formula	symmetry	case	method	remark	result	expt.
Ba3VO5	I4/mcm	-	r2SCAN+U	-	calculated band gap 1.0 eV	-
wurtzite GaP	P6_3mc	-	G₀W₀@HSE06	-	least direct gap by G0W0 from HSE06 2.48 eV; excess of the least direct gap over the band gap by G0W0 from HSE06 0.00 eV	GaP (P63mc): band gap 2.19 eV (nanostructure, film, 10 K, photoluminescence excitation)
Hf2CBi	P6_3/mmc	-	hybrid DFT (HSE06)	-	density of states within about 0.2 eV of the Fermi level 0.366 states/eV per atom	-
Zr2Co3Ga	P6_3/mmc	-	DFT (r2SCAN)	-	permittivity at 633 nm (ε1) 3.6; permittivity at 633 nm (ε2) 27	-
SrAg2(CO3)2	P-3	-	r2SCAN+rVV10	elastically unstable	density 4.61 g/cm³	-
Ca2YPt4Ga3	P-4m2	-	DFT (r2SCAN)	-	electrons per atom (filled shells, Ga 4p) 2.4; band centre from the Fermi level (filled shells, Ga 4p) -3.25 eV	-
CaInMo2O8	I-4	-	r2SCAN+U	-	elastic constant (C11) 215 GPa; elastic constant (C12) 130 GPa; elastic constant (C13) 62.0 GPa; elastic constant (C33) 140 GPa; elastic constant (C44) 27.5 GPa; elastic constant (C66) 1.1 GPa	-
GeO2	I41/amd	temperature: 300, bands: hse06, carriers: electrons, doping: 19	phonons at Γ and the response to a field (r2SCAN)	-	static permittivity, as AMSET was given it 10.8; polar phonon's effective energy 86 meV	-